* Y$_3$Pt$_2$AuIn$_3$ [P-62m]: DFT-r2SCAN colour parameter L* 79, color coordinate a* -3, b* 6, CIELAB chroma C* 7
* Lu$_3$GaSe$_2$ [Immm]: DFT-r2SCAN volume 23 Å3/atom
* CaMg$_2$Pd$_2$As$_2$ [R-3m]: DFT-r2SCAN N_3d(E$_F$) of Ca in states/(eV·Ca atom) 0.25, N_4d(E$_F$) of Pd in states/(eV·Pd atom) 0.13, N_4s(E$_F$) of As in states/(eV·As atom) 0.016, N_4p(E$_F$) of As in states/(eV·As atom) 0.23
* cubic BaZrO$_3$: DFT-PBEsol volume 15 Å3/atom; vs experimental value: volume 14.73 Å³/atom (diffraction)
* Nb3Ge [P42/n], (120) surface: DFT-r2SCAN surface energy per unit area 2.2 J m-2
* Li$_3$YBi$_2$ [P-3m1]: DFT-r2SCAN bulk/shear modulus ratio 1.31, speed of sound (longitudinal) 3.61 km/s, S-wave velocity V$_S$ 2.22 km/s, average speed of sound 2.45 km/s, θ$_D$ 258 K, minimum lattice thermal conductivity 0.56 W/m·K
* TiNbP$_2$ [R3m]: SCAN volume 16 Å3/atom
* CoAuTe4 [P2/m]: DFT-HSE06 theoretical E$_g$ 0.0 eV
* TiRu$_4$Si$_3$ [Pmmm]: DFT-r2SCAN principal EFG component V$_{zz}$ at the Ti site -3.34 ×10²¹ V/m², EFG asymmetry parameter η at the Ti site 0.43, absolute value of the nuclear quadrupole coupling constant of titanium 19.9 MHz, highest-frequency Ti NQR line 4.19 MHz
* YInHfTe$_5$ [P2$_1$/m]: r²SCAN+rVV10 formation energy per atom -0.9 eV atom⁻¹
* Cs$_2$KHTe$_2$O$_8$ [C2/m]: r²SCAN+D3(BJ)-ATM min. optical phonon freq. at Γ (imag. as negative) -612.9 cm-1, relative permittivity ε$_r$ (electronic contribution, averaged over directions) 2.660, orientationally averaged refractive index in the long-wavelength limit 1.631
* ErAcO3 [Pnma]: DFT-r2SCAN volume 16 Å3/atom